CuSnZr₂ (P4/mmm) | LDA | mean atomic volume 18.5 Å³ per atom
Ag₂Cl₈CrTl (P2/m) | r2SCAN+U+rVV10 | mean atomic volume 23.5 Å³ per atom
Pb₄Se₅Sn (Immm) | r²SCAN | mean atomic volume 29.1 Å³ per atom
Be₄O₃S (Amm2), biaxially strained by +1% in the (001) plane | optB86b-vdW | mean atomic volume 9.1 Å³ per atom
Al₅La (Cmmm) | r²SCAN | mean atomic volume 20.0 Å³ per atom
In₂PoS₄ (I4/m) | r2SCAN+rVV10 | mean atomic volume 26.4 Å³ per atom
N₄TiVZr (Cmc2₁) | GGA-PBEsol | mean atomic volume 9.8 Å³ per atom
KPbTa2O6 (Fm-3m), +1% uniaxial strain along [110] | SevenNet-0 (machine-learned potential) | mean atomic volume 13.4 Å³ per atom
Mo₃V₆W₂Zn (Immm) | GGA-PBEsol | mean atomic volume 14.0 Å³ per atom
Cr5B3 (I4/mcm) | SCAN | mean atomic volume 9.0 Å³ per atom; vs experiment: volume = 9.91 Å³/atom (diffraction)
C₁₅H₁₄O₂ (P1̄) | r2SCAN+rVV10 | mean atomic volume 9.0 Å³ per atom
RaPbSe2 (R-3m) | vdW-DF-cx | mean atomic volume 33.5 Å³ per atom